DFT results

Within PET-OMAD, quasi-harmonic to first order (on a structure that the potential relaxed and DFT didn't), Mg2Pt2In (P4/mbm) is found to have a mean linear thermal expansion at 300 K by a learned potential of 13.9 10⁻⁶/K, a thermal expansion along a at 300 K by a learned potential of -0.7 10⁻⁶/K, a thermal expansion along b at 300 K by a learned potential of -0.7 10⁻⁶/K and a thermal expansion along c at 300 K by a learned potential of 43.3 10⁻⁶/K. LiCoF4 (Cmmm) was studied in PET-OMat, quasi-harmonic to first order, on a structure that the potential relaxed and DFT didn't, where its mean linear thermal expansion at 300 K by a learned potential equals 33.1 10⁻⁶/K, its mean Grüneisen parameter at 300 K by a learned potential equals 1.60, its thermal pressure coefficient at 300 K by a learned potential equals 5.01 MPa/K, its thermal expansion along a at 300 K by a learned potential equals 20.0 10⁻⁶/K, its thermal expansion along b at 300 K by a learned potential equals 83.0 10⁻⁶/K and its thermal expansion along c at 300 K by a learned potential equals -3.7 10⁻⁶/K. NaMnCr2O6 (C2/c) was studied in DFT-PBE, where its density equals 3.78 g/cm³, its energy above competing phases equals 83 meV/atom, its cohesive energy equals 5.01 eV/atom and its states at Fermi level equals 0.22 per eV per atom. LiCdBO3 (P-6) was studied in DFT-r2SCAN, where its volume equals 10.8 Å³/atom. In experiments on it, the volume is 10.83 Å³/atom (diffraction).